First-principles data

r2SCAN gives KPrPdO₃ (C2/m) a vibrational entropy (50 K) of 12.6 J/(mol K), a vibrational entropy (100 K) of 45.0 J/(mol K), a vibrational entropy (200 K) of 106.8 J/(mol K), a vibrational entropy (298 K) of 154.8 J/(mol K), a vibrational entropy (600 K) of 250.2 J/(mol K) and a vibrational entropy (1000 K) of 324.6 J/(mol K).

r2SCAN gives Sc₃Y₂N₅ (Immm) a lowest optical phonon at the zone centre (negative if imaginary) of 135.8 cm⁻¹, a mean linear thermal expansion coefficient at 300 K of 8.560 10⁻⁶/K, a mean Grüneisen parameter at 300 K of 1.908, a heat capacity at constant pressure at 300 K of 200.8 J/(mol K) and an entropy at 298.15 K of 182.8 J/(mol K).

r2SCAN gives Y₄RuGa (C2/c) an energy above hull of 53 meV/atom, a cohesive energy of 4.68 eV/atom, a states at Fermi level of 0.84 per eV per atom, an unenhanced Sommerfeld coefficient of 11.82 mJ/(mol K²) and a density of 5.50 g/cm³.

r2SCAN gives AlB2-type TaB2 (P6/mmm) a vibrational entropy (50 K) of 3.3 J/(mol K), a vibrational entropy (100 K) of 13.2 J/(mol K), a vibrational entropy (200 K) of 31.8 J/(mol K), a vibrational entropy (298 K) of 48.6 J/(mol K), a vibrational entropy (600 K) of 89.7 J/(mol K) and a vibrational entropy (1000 K) of 125.1 J/(mol K). Experimentally, TaB2 (P6/mmm) has a standard entropy of 44.4 J/(mol K) (298 K).

r2SCAN gives CsSO₃F (P2₁/c) an isochoric heat capacity (50 K) of 53.4 J/(mol K), an isochoric heat capacity (100 K) of 70.8 J/(mol K), an isochoric heat capacity (200 K) of 91.2 J/(mol K), an isochoric heat capacity (298 K) of 106.2 J/(mol K), an isochoric heat capacity (600 K) of 130.8 J/(mol K) and an isochoric heat capacity (1000 K) of 141.6 J/(mol K).

r2SCAN predicts that ZrSe (P6₃/mmc) has an energy above hull of 104 meV/atom, a cohesive energy of 5.56 eV/atom, a states at Fermi level of 0.36 per eV per atom, an unenhanced Sommerfeld coefficient of 1.70 mJ/(mol K²) and a density of 7.07 g/cm³.

r2SCAN gives YCo2Sb2 (I4/mmm) an energy above hull of 239 meV/atom, a cohesive energy of 4.09 eV/atom, a states at Fermi level of 0.37 per eV per atom, an unenhanced Sommerfeld coefficient of 4.30 mJ/(mol K²), a density of 7.76 g/cm³ and a formation energy with spin-orbit coupling of -0.356 eV/atom.

r2SCAN gives Mg₂PtZn (I4̄m2) an energy above hull of 64 meV/atom, a cohesive energy of 3.19 eV/atom, a states at Fermi level of 0.24 per eV per atom, an unenhanced Sommerfeld coefficient of 2.28 mJ/(mol K²), a density of 8.06 g/cm³ and a formation energy with spin-orbit coupling of -0.534 eV/atom.

PBEsol+DMFT gives ZrTiAg₂In₂ (P4̄m2) an electronic heat capacity coefficient γ of 0.534 mJ/(mol K²).

r²SCAN+U predicts that CoSO₄ (Cmcm) has a vibrational entropy (50 K) of 5.4 J/(mol K), a vibrational entropy (100 K) of 24.0 J/(mol K), a vibrational entropy (200 K) of 64.2 J/(mol K), a vibrational entropy (298 K) of 99.0 J/(mol K), a vibrational entropy (600 K) of 178.8 J/(mol K) and a vibrational entropy (1000 K) of 247.8 J/(mol K). Measurements on CoSO4 (Cmcm) find a standard entropy of 110.6 J/(mol K) (powder, 298.15 K, adiabatic calorimetry).

r2SCAN predicts that Sr2Ag3Ga5 (P-4m2) has an energy above hull of 50 meV/atom, a cohesive energy of 2.98 eV/atom, a states at Fermi level of 0.34 per eV per atom, an unenhanced Sommerfeld coefficient of 8.1 mJ/(mol K²) and a density of 6.44 g/cm³.

r2SCAN predicts that Nb₆Mo₅Ge (Immm) has an energy above hull of 69 meV/atom, a cohesive energy of 6.04 eV/atom, a states at Fermi level of 0.54 per eV per atom, an unenhanced Sommerfeld coefficient of 15.4 mJ/(mol K²) and a density of 9.21 g/cm³.